GGA-PBEsol gives TaPt₆Ga (Amm2) a mean atomic volume of 15 A^3/atom.

r²SCAN predicts that LaY5In3 (P63/mcm) has a mean atomic volume of 29 A^3/atom.

r²SCAN gives La₅AgSn₃ (P6₃/mcm) a mean atomic volume of 32 A^3/atom.

mBEEF gives NbTa₂Fe₃ (P4/mmm) a mean atomic volume of 14 A^3/atom.

r²SCAN+rVV10 gives C16H14F3N3O3 (P-1) a mean atomic volume of 9 A^3/atom.

GGA-PBEsol predicts that Mg₂C₃ (Pnnm) (+1% (001) biaxial strain) has a mean atomic volume of 13 A^3/atom.

HSEsol gives L12 PdCu3 (Pm-3m) a mean atomic volume of 12 A^3/atom. Measurements on it find a volume of 12.56 Å³/atom (diffraction).

r²SCAN+rVV10 predicts that PtIrI₆Br (P312) has a mean atomic volume of 36 A^3/atom.

r²SCAN gives YbMgCdP₂ (P3m1) a mean atomic volume of 21 A^3/atom.

r²SCAN+rVV10 predicts that Cs₂MgZn₂S₄ (C2/m) has a mean atomic volume of 25 A^3/atom.

rVV10 gives C₅H₆N₄S (P2₁) a mean atomic volume of 10 A^3/atom.

r²SCAN predicts that Sc4HfZn5 (P4/mmm) has a mean atomic volume of 18 A^3/atom.

r²SCAN gives a statistically disordered mixed crystal of Zr₅ZnSn₂.₁₆₇Sb₀.₈₃₃ (P6₃/mcm) a mean atomic volume of 21 A^3/atom.

r²SCAN+U gives K₂Fe₂NpO₆ (Cm) a mean atomic volume of 15 A^3/atom.

r²SCAN predicts that Hf₃Re₂Ag (P4/mmm) has a mean atomic volume of 18 A^3/atom.

r²SCAN+rVV10 gives K3Pm3US8 (R-3m) a mean atomic volume of 29 A^3/atom.

r²SCAN+rVV10 gives MgHgIn₄Se₈ (P-4) a mean atomic volume of 28 A^3/atom.

r²SCAN gives Ni₃Pd₃Pt₂ (Immm) a mean atomic volume of 14 A^3/atom.

r²SCAN predicts that Y₃Ag₄Ge₂Si₂ (Immm) has a mean atomic volume of 20 A^3/atom.

r²SCAN+U gives Cu3Co3Te2O16 (P1) a mean atomic volume of 11 A^3/atom.

r²SCAN predicts that MgSi2C2 (R-3m) has a mean atomic volume of 11 A^3/atom.

GGA-PBEsol gives ZrGeO4 (I41/amd) a mean atomic volume of 12 A^3/atom. In experiments on ZrGeO4 (I41/a), the volume is 10.41 Å³/atom (diffraction).

PET-MAD-S 1.6 (machine-learned potential) predicts that ScTi₄Cu (P4/mmm) (remark: doubtful: it relaxed to a cell whose proportions differ from the given one's by over 8%) has a mean atomic volume of 17 A^3/atom.

r²SCAN predicts that Ba2PuO5 (C2/c) has a mean atomic volume of 18 A^3/atom.